La2Ir3CuAs4 (space group P-4m2) / r2SCAN meta-GGA / density of states at the Fermi level 0.45 per eV per atom
BiGaSe2 (space group R-3m) / r2SCAN+rVV10 / formation enthalpy -0.39 eV atom⁻¹
GaAl2P3 (space group Immm) / DFT-LDA / lowest zone-center optical phonon frequency (negative if imaginary) 100.8 1/cm
Cr2C (space group Pnma) / r2SCAN meta-GGA / per-atom electron population of the occupied Cr(3d) states 5.0 / band center ε_3d − E_F of occupied Cr states -2.55 eV / per-atom electron population of the occupied C(2p) states 3.3 / band center ε_2p − E_F of occupied C states -5.03 eV
TiPd4 (space group I4/m) / EAM (force field) (remark: without LO-TO splitting) / highest optical phonon frequency at Γ 245 1/cm
MnSnS4 (space group P2/m) / r2SCAN+rVV10 and HSE06 / wavenumber of the most intense infrared band 246 1/cm / I_IR of the strongest band 1107 km/mol / infrared intensity sum 2599 km/mol / highest infrared-active longitudinal optical mode frequency 365 1/cm
perovskite KCoF3 (space group Pm-3m) / r2SCAN+U and HSE06 / electronic contribution to the dielectric constant 2.26 / ε_ionic 4.86 / refractive index n 1.50 / optical birefringence 0.000 / electronic zero-frequency reflectivity R(0) 0.040 / α_e 4.73 Å³ per formula unit; vs expt.: electronic permittivity 2.18 (infrared reflectivity fit), refractive index 1.475 (at 589 nm)
Nb2N (space group P42/mnm) / HSE06 hybrid DFT / DOS near E_F (about ±0.2 eV) 0.549 states/eV per atom
zircon-type hafnium(IV) silicate, nitrogen–boron complex (N_O–B_Si) / PBE0 / complex binding energy (B_Si′ + N_O•••• ⇌ (B_Si-N_O)•••, positive = bound) 4.56 eV / complex binding energy (B_Si′ + N_O× ⇌ (B_Si-N_O)′, positive = bound) 0.34 eV / complex binding energy (B_Si′ + N_O′ ⇌ (B_Si-N_O)′′, positive = bound) -0.60 eV
Th3Pt4Al4 (space group Immm) / r2SCAN meta-GGA / R at λ = 450 nm 50 % / R at λ = 550 nm 50 % / R at λ = 633 nm 51 % / R at λ = 650 nm 51 %
Cu2In2TeS3 (space group C2), copper-site magnesium (Mg_Cu), in the growth that favours it most / r2SCAN with HSE06 band edges / formation energy E_f of the defect with charge +1 for a Fermi level at the top of the valence band -0.19 eV / formation energy E_f of the defect with charge 0 for a Fermi level at the top of the valence band 0.84 eV
Sr2CuAuAs2 (space group P-6m2) / r2SCAN meta-GGA / per-atom electron population of the occupied Cu(3d) states 9.8 / band center ε_3d − E_F of occupied Cu states -3.44 eV / per-atom electron population of the occupied Au(5d) states 9.6 / band center ε_5d − E_F of occupied Au states -5.62 eV / per-atom electron population of the occupied As(4s) states 1.8 / band center ε_4s − E_F of occupied As states -11.70 eV
NiRh3B2 (space group Ibam) / r2SCAN meta-GGA / magnetic moment per atom 0.00 Bohr magnetons per atom
Cu2CdSnTe4 (space group I-42m) / r2SCAN meta-GGA / formation enthalpy -0.28 eV atom⁻¹
Ti3TlN (space group Pm-3m) / r2SCAN meta-GGA / mass density 8.07 g/cm³ / energy relative to the most stable decomposition products 37 meV atom⁻¹ / energy of cohesion 5.05 eV atom⁻¹ / total DOS at the Fermi energy 0.43 per eV per atom
Hf5TiN6 (space group C2/m) / r2SCAN meta-GGA / atomic volume 11.3 Å^3/atom
orthorhombic palladium monosilicide, dilute Sr solute / r2SCAN meta-GGA (remark: it replaces Si) / enthalpy of dissolution per solute atom at saturation 3.15 eV / volume difference relative to the pure host 17.2 Å³ per solute atom
Ce2Ni3OsSi4 (space group P-4m2) / r2SCAN meta-GGA / per-atom electron population of the occupied Ce(5d) states 2.6 / band center ε_5d − E_F of occupied Ce states -2.97 eV / per-atom electron population of the occupied Ce(4f) states 1.1 / band center ε_4f − E_F of occupied Ce states -0.67 eV / per-atom electron population of the occupied Ni(3d) states 8.8 / band center ε_3d − E_F of occupied Ni states -2.47 eV
NbTe4 (space group P4/mcc), (110) surface, ending in Te over Te and Nb / r2SCAN+rVV10 / work function 4.00 eV
NaSmCoWO6 (space group P2_1) / HSE06 hybrid DFT (remark: 4f levels left out) / calculated E_g (direct) 3.59 eV
La4BiO4I (space group C2/m) / r2SCAN meta-GGA / magnetic moment per atom 0.00 Bohr magnetons per atom
Na2BrI (space group R-3m) / PBEsol+D3 / atomic volume 28.4 Å^3/atom
LaYTe2 (space group R3m) / r2SCAN+rVV10 / average atomic basin volume of lanthanum from Bader analysis 27.4 Å³ / average atomic basin volume of yttrium from Bader analysis 17.0 Å³ / average atomic basin volume of tellurium from Bader analysis 40.7 Å³
Ba2MgHfSe5 (space group Cmc21) / r2SCAN+rVV10 / atomic volume 28.3 Å^3/atom